Calculated properties

compound	space group	system	theory	volume per atom [A^3/atom]	expt.
cubic ReO3	Pm-3m	-3% biaxial strain in the (111) plane	GGA-PBEsol	12.8	unstrained ReO3 (Pm-3m): volume 13.02 Å³/atom (diffraction)